Simulation summary

compound	symmetry	case	functional	remark	result	observed
orthorhombic calcium chloride iodide (CaICl)	Pmn21	-	r2SCAN+rVV10	-	volume 33.2 A^3/atom	-
AgCd2NbF6	R-3	no spin	vdW-DF3-opt2	-	volume 15.6 A^3/atom	-
monoclinic CsLaGeTe4	P21	-	r2SCAN+rVV10	-	E_form -1.06 eV atom⁻¹	-
cubic Y3InN	Pm-3m	(100) surface plane	GGA-PBE	-	surface energy per unit area 1.11 J m-2	-
tetragonal germanium oxide (GeO2)	P42/mnm	in the unit cell of OsO2	GGA-PBEsol	-	avg. NN distance r_NN 1.934 Å; avg. NN distance at the Ge site (6 neighbors) 1.987 Å	-
hexagonal CsTaS3	P63mc	-	r²SCAN	-	conduction-band effective mass 1.79 m0	-
monoclinic antimony sulfide iodide (SbSI)	C2/m	-	r2SCAN+rVV10	-	E_form -0.37 eV atom⁻¹	SbSI (phase not stated): formation enthalpy = -25.4 kcal/mol (vapour pressure measurement)
tetragonal Na3BeF5	P4/ncc	-	r²SCAN	-	density 2.68 g/cm^3; crystal binding energy relative to isolated atoms 4.45 eV atom⁻¹	-
rhombohedral Ca3Mg2Au2Te2	R-3m	-	r2SCAN+rVV10	-	volume 27.6 A^3/atom	-
orthorhombic Ba2Tb2(CN2)5	Cmcm	-	HSE06	4f levels left out	calculated minimum direct energy gap 4.11 eV	-
tetragonal Pd4As	P-421c	-	r2SCAN, from the optical spectrum	-	Drude plasma frequency 3.36 eV	-
tetragonal Th2Te	P4/nmm	-	the learned potential PET-MAD, at its own relaxed structure and not DFT's	-	equilibrium volume predicted by a machine-learned interatomic potential 30.36 A^3/atom; formation energy after relaxation with a machine-learned potential only -0.819 eV atom⁻¹; energy above hull after MLIP-only relaxation 49 meV atom⁻¹	-
quadruple perovskite CaCu3V4O12	-	double counting: following, kelvin: 600	PBEsol+DMFT at 600 K, paramagnetic	-	DMFT gap in the paramagnetic phase 0.0 eV; DMFT mass enhancement 3.3; Sommerfeld coefficient γ per formula unit from DMFT 117.6 mJ/(mol K²); max. long-lived local moment m_z (DMFT, PM phase) 0.6 μB; max. local √⟨m_z²⟩ (DMFT) 1.61 μB	-
ScAlN2	C2/m	-	LDA	-	speed of sound (shear waves, polycrystal) 4.807 km s⁻¹; Debye characteristic temperature from elastic data 714.9 K	-
trigonal Cs2Al2Sb2O7	P-3m1	-	r²SCAN	-	E_form -2.27 eV atom⁻¹	-
tetragonal LaPrMg4	P4/nmm	-	r²SCAN	-	volume 27.7 A^3/atom	-
tetragonal TaIr2Al	P4/mmm	-	GGA-PBEsol	without LO-TO splitting	ω_max(Γ) 359 cm⁻¹	-
In4B4N4As3P	P3m1	-	GGA-PBEsol	-	volume 14.5 A^3/atom	-
orthorhombic Pb(NO3)F	Imm2	-	r²SCAN	-	energy cost of exfoliation per unit area (ΔE_exf) 25.6 meV Å⁻²	-
cubic LiRhAlSi	F-43m	-	r²SCAN	-	E_form -0.64 eV atom⁻¹	-
rhombohedral Na2Sr2O3	R-3m	-	r2SCAN+rVV10	-	density 4.13 g/cm^3; energy relative to competing phases 16 meV atom⁻¹; crystal binding energy relative to isolated atoms 4.42 eV atom⁻¹	-
Tl4ZrS4	P-1	-	r2SCAN+rVV10	-	volume 26.3 A^3/atom	volume = 26.31 Å³/atom (296 K, diffraction)
hexagonal Ni2Bi2Sb	P63/mmc	-	r²SCAN	-	density 10.06 g/cm^3; energy relative to competing phases 8 meV atom⁻¹; crystal binding energy relative to isolated atoms 3.38 eV atom⁻¹; DOS(E_F) 0.36 per eV per atom	-
(AsI3)(PI3)	P3	-	r2SCAN+rVV10	-	volume 40.0 A^3/atom	-